| compound | unit cell volume [Å³], lab-measured |
|---|---|
| C7H5IO2 (P21, Z = 2, 153 K, diffraction) | 359.5 |
| AlVCo2 (Fm-3m, 16 atoms per cell) | 192.1 |
| Rb2SnGe3O9 (P-3c1, Z = 6, diffraction) | 1338 |
| Na3MgCl(CO3)2 (northupite, Fd-3, Z = 16) | 2756 |
| Pr2BiN (P4/nmm, 8 atoms per cell) | 206.9 |
| K4Na2TeO6 (P21/c, Z = 2, diffraction) | 399.9 |
| VNi2Sn (Fm-3m, Z = 4, diffraction) | 219.8 |
| K2BaMnV2O8 (P-3m1, Z = 1, 293 K, diffraction) | 210.3 |
| Er (hcp, P63/mmc, 2 atoms per cell) | 61.01 |
| NbO (Pm-3m, Z = 3, 298 K) | 74.68 |
| MnCr2O4 (cubic spinel, Fd-3m, 56 atoms per cell, 300 K, powder XRD) | 600.5 |
| U2Co3O8 (Pnnm, 26 atoms per cell, diffraction) | 323.7 |
| B2O3 (P3121, Z = 3, diffraction) | 135.8 |
| KBC3F5 (P21/c, Z = 8, 173 K, diffraction) | 1010 |
| U3C4N6O10 (Cmce, Z = 4, 298 K, diffraction) | 1434 |
| CaP3H10NO12 (P21212, Z = 4, diffraction) | 1130 |